Computed values

Mg4TeSe2S [P-4m2], electrons; HSE06 + spin-orbit coupling; thermopower at 600 K for a doping level of 1e+18 cm⁻³: -393 μV/K; thermopower at 600 K for a doping level of 1e+19 cm⁻³: -204 μV/K; thermopower at 600 K for a doping level of 1e+20 cm⁻³: -68 μV/K
La4Ti9Si4O30 [C2/m]; r2SCAN+U; K0: 152 GPa
tetragonal strontium acetylide [I4/mmm], (100)-plane biaxial strain: +0.5%; r²SCAN; V/N: 19 A^3/atom [measured: unstrained SrC2 (I4/mmm): volume 19.09 Å³/atom (diffraction)]
ZnN [F-43m]; HSE06; electronic DOS in a window of about ±0.2 eV centered on the Fermi energy: 0.604 states/eV per atom; mean Fermi velocity ⟨vF⟩: 6.326 10⁵ m/s
La5CuPb3 [P6_3/mcm]; r²SCAN; K0: 49 GPa
Na(100)/Ni3Sn4(100) junction, coincidence cell 4; r2SCAN+rVV10; work of separation: 1.47 J m⁻²; closest atomic contact across the interface: 2.89 Å; contact potential Vc: -1.76 eV
C7H5NO5 [P-1]; LDA; computed bandgap: 2.5 eV
Ni2Ge3O8 [C2/m]; r2SCAN+U; n(O 2p) per atom summed over filled states: 5.0; occupied O 2p band center relative to the valence band maximum: -3.28 eV
ScGaAl2N4 [Pm], pressurized to 4 GPa; DSH; computed minimum vertical band gap: 4.947 eV
ordered Na0.5Li0.5O [Cmme]; AFQMC on cohesion (against r2SCAN); auxiliary-field quantum Monte Carlo correction to the cohesive energy: 0.02 eV per atom
wurtzite-stannite Cu2ZnGeS4 [Pmn21]; r2SCAN + spin-orbit coupling (remark: The undoped crystal's own electrons and holes change the coefficient by 10 μV/K or more up to 10¹⁸ per cm³ at 900 K, and the second set's often at heavier doping and lower temperature too. Those values hang on the gap, and on giving electrons and holes the same relaxation time. r2SCAN usually makes a gap too narrow. HSE06 gives these bands a gap of 1.77 eV); undoped Seebeck coefficient α at 600 K (scattering rate ∝ DOS): -754 μV/K; undoped Seebeck coefficient α at 900 K (scattering rate ∝ DOS): -501 μV/K
C10H18O3 [P-1]; r2SCAN+rVV10; shortest H–O bond length: 0.98 Å; shortest C–H bond length: 1.09 Å; shortest C–O bond length: 1.23 Å; smallest carbon–carbon separation d_min: 1.50 Å